Formula	Symmetry	System	Method	Remark	Result	measured
HfNbBC	Cmcm	-	r2SCAN meta-GGA	-	mass density 10.10 g/cm3; E_compound − E_competing phases 67 meV atom⁻¹; E_coh 7.55 eV atom⁻¹; DOS(EF) 0.27 per eV per atom	-
BaAs2O6	C2/c	La on Ba's site	r2SCAN with HSE06 band edges	-	unpaired-electron count n_unp at a net charge of +1 0.00; unpaired-electron count n_unp at a net charge of 0 1; unpaired-electron count n_unp at a net charge of -1 0.00	-
Mg5Zr3	I4/mmm	-	vdW-DF2	-	theoretical electronic band gap 0.00 eV	-
neodymium aluminium borate	R32	-	r2SCANh	-	high-frequency dielectric constant 3.05; min. optical phonon freq. (Γ point) 50 cm^-1; frequency of the highest optical mode at the Γ point (LO–TO splitting included) 1491 cm^-1	-
MgH2	Pnma	-	r2SCAN meta-GGA	-	E above hull 95 meV atom⁻¹; E_coh 2.30 eV atom⁻¹; mass density 1.79 g/cm3	MgH2 (P42/mnm): cohesive energy 2.27 eV per atom; MgH2 (β, rutile type, P42/mnm): density 1.42 g/cm³ (calculated from unit cell)
CsBa3La4Au12Zn4	P6/mmm	-	r2SCAN meta-GGA	-	mean atomic volume 26.6 A^3/atom	-
Li3Ca2IrO6	C2/m	-	r2SCAN meta-GGA	-	net spin moment 0.17 μB/atom	-
β-W (110)/cubic GaAs (110) stack	-	-	r2SCAN+rVV10	this method failed a lab check: work of separation	work per unit area to separate the interface into two free surfaces 3.02 J/m2	-
KCu2InF8	I422	-	r2SCAN+U	-	E above hull 32 meV atom⁻¹; mass density 4.63 g/cm3	-
Mg8RuAg2	Immm	-	r2SCAN meta-GGA	-	volume-normalised absorption cross-section of a small spherical particle in water over 400–700 nm 15 μm²/μm³; volume-normalised absorption cross-section of a small spherical particle in water over 700–1350 nm 4.6 μm²/μm³	-
Li4MnPtO6	C2	-	r2SCAN+U shifted to the HSE06 gap	-	photon energy at which the direct absorption coefficient reaches 1 μm⁻¹ 3.35 eV; theoretical onset energy in excess of the band gap Eg 0.24 eV; photon energy at which the direct absorption coefficient reaches 10 μm⁻¹ 3.64 eV; direct absorption coefficient at 589 nm 0.00 per μm; ideal PCE at 0.5 μm absorber thickness (direct transitions only) 1.9 %	-
2H-moly disulfide	P6_3/mmc	Re_Mo-C_S pair	HSE06 hybrid DFT	-	net magnetic moment of the defect with charge +1 0 μB; net magnetic moment of the defect with charge 0 1 μB; net magnetic moment of the defect with charge -1 0 μB	-
Nb2CS2	R-3m	-	r2SCAN+rVV10	-	density of electronic states g(E) within roughly 0.2 eV on either side of the Fermi level 0.310 states/eV per atom	-
HoTi3Sn	Pmma	-	r2SCAN meta-GGA	-	heat of formation -0.36 eV atom⁻¹	-
Ta2O5	Cmmm	+1.2% biaxial strain in the (100) plane	SevenNet-0 (machine-learned potential)	-	mean atomic volume 14.4 A^3/atom	unstrained Ta2O5 (Pmmm): volume 12.73 Å³/atom (diffraction)
KNa(HNO3)4(NO3)2	P1	no spin	r2SCAN+rVV10	-	mass density 2.13 g/cm3; E_coh 3.73 eV atom⁻¹	-